formula	space group	case	method	remark	result	measured
MgHfZn2	Fm-3m, #225	-	HSE	doubtful: it includes the strain energy of another functional's geometry	enthalpy of formation -0.10 eV per atom	-
KPr(CO3)2	C2/c, #15	-	r²SCAN	4f levels left out	convex hull distance ΔE_hull 0.0 meV atom⁻¹; mass density 3.53 g/cc	-
mawsonite (Cu6Fe2SnS8)	-	(111) surface, Cu4FeS4-terminated, with Cu2FeSnS4 beneath	r²SCAN	-	vacuum work function 5.38 eV	-
BeHg3S2Te2	R3m, #160	-	GGA-PBEsol	-	frequency of the lowest Γ-point optical mode (negative values denote imaginary frequencies) 14.25 cm-1	-
magnesium dichloride	P42/mnm, #136	-	r²SCAN	without LO-TO splitting	highest Γ-point phonon frequency 319 cm-1	-
LaMg2Ge2	P4/mmm, #123	-	r²SCAN	-	Vzz at the La nucleus 3.77 ×10²¹ V/m²; electric field gradient asymmetry η at the lanthanum nucleus 0.00; magnitude of e²qQ/h at the La site 18.8 MHz; highest NQR transition frequency for La 4.03 MHz; Vzz at the Mg nucleus 0.44 ×10²¹ V/m²; electric field gradient asymmetry η at the magnesium nucleus 0.45	-
Ta3Te5	C2/m, #12	-	r2SCAN+rVV10	-	mass density 9.20 g/cc; E_hull (compound itself excluded from the hull) 32 meV atom⁻¹; cohesive energy (E_coh) 5.08 eV per atom; DOS(EF) 0.41 per eV per atom	-
Ti4AuSnC2	P-6m2, #187	-	r²SCAN	-	plasma frequency ωp 3.08 eV; RMS Fermi velocity 2.69 ×10⁵ m/s; interconnect figure of merit ρλ 16.6 ×10⁻¹⁶ Ω m²; lowest free-carrier plasma energy 2.25 eV; ωp,max 3.42 eV; ρ0λ along the best axis 13.6 ×10⁻¹⁶ Ω m²	-
ZrVW2	P4/mmm, #123	-	HSE	-	elastic stiffness c44 -28.41 GPa	-
NaPbB5O9	P21/c, #14	substitutional N on the O site, Wyckoff 4e, fractional coordinates (0.43, 0.63, 0.73), defect formation energy minimized over allowed chemical potentials	r2SCAN with HSE06 band edges	-	midgap formation energy 1.58 eV	-
Ba3Ga2Si4	C2/m, #12	-	r²SCAN	-	enthalpy of formation -0.51 eV per atom	-
BaW2O6(TeO3)	Pnma	-	r²SCAN	-	V/N 14.9 Å^3/atom	volume 14.80 Å³/atom (296 K, diffraction)
K2AgS8O26	P-1	-	r²SCAN	-	enthalpy of formation -1.33 eV per atom	-
BaRuAs	P4/nmm, #129	under biaxial strain of -1% in the (001) plane	PET-OMat-S (machine-learned potential)	-	strain energy per atom 1.979 meV atom⁻¹; average in-plane stress (tensile positive) -1.054 GPa	-
B0.964Ga0.036As	F-43m, #216	chemically disordered alloy	HSE	-	calculated Eg (with SOC) 1.72 eV; calculated bowing constant of the band gap 1.29 eV; bowing parameter b (with SOC) 1.35 eV	-
(100) Cu2InFeSe4 surface	I-42m, #121	11.3 Å thick layer	PET-OMat-S (machine-learned potential)	-	E_surf 0.55 J/m^2	-
MgNiIn2	Cmcm	-	r²SCAN	metallic, and in good metals electrons carry most of the heat	B/G 2.68; longitudinal speed of sound 4.14 km s⁻¹; vt 2.07 km s⁻¹; average elastic wave velocity vm 2.32 km s⁻¹; Debye temperature 258 K; minimum phonon thermal conductivity 0.64 W/(m·K)	-
Ti6BAs2	P-62m, #189	-	r²SCAN	-	incompressibility 156 GPa	-
Sr2FeVO6	P4/mmm, #123	-	r2SCAN+U	-	Vzz at the Sr nucleus -0.68 ×10²¹ V/m²; electric field gradient asymmetry η at the strontium nucleus 0.00; magnitude of e²qQ/h at the Sr site 5.02 MHz; highest NQR transition frequency for Sr 0.836 MHz; Vzz at the Fe nucleus 8.78 ×10²¹ V/m²; electric field gradient asymmetry η at the iron nucleus 0.00	-
silver metagermanate	Cmc21, #36	-	r²SCAN	signs depend on the cell's orientation	e15 component of the piezoelectric stress tensor -0.01 C m⁻²; e24 component of the piezoelectric stress tensor 0.07 C m⁻²; e31 component of the piezoelectric stress tensor 0.48 C m⁻²; e32 component of the piezoelectric stress tensor -0.07 C m⁻²; e33 component of the piezoelectric stress tensor -1.69 C m⁻²	-
BaCu2GeS4	P3121, #152	Cu on the Ba site, growth conditions most conducive to defect formation	r2SCAN with HSE06 band edges	further charges may be stable	defect formation energy at the valence band maximum (q = -1) 2.51 eV; defect formation energy at the valence band maximum (q = -2) 4.84 eV; defect formation energy at the valence band maximum (q = -3) 6.76 eV	-
RbCuZrTe3	P21/m, #11	-	r2SCAN+rVV10	-	magnitude of e²qQ/h at the Cu site 10.1 MHz; highest NQR transition frequency for Cu 5.07 MHz; Vzz at the Zr nucleus -3.45 ×10²¹ V/m²; electric field gradient asymmetry η at the zirconium nucleus 0.02; magnitude of e²qQ/h at the Zr site 14.7 MHz; highest NQR transition frequency for Zr 4.40 MHz	-
AgCuCdSiTe4	I-4	(001) surface, ending in half a plane of AgCu over 2 Te, from the bulk band edges	HSE	-	surface IP 4.88 eV	-
Ag2MgCl2I2	I4/mmm, #139	under an applied pressure of 1.5 GPa	HSE	doubtful: two programs disagree under PBEsol	c-axis length 17.70 Å	-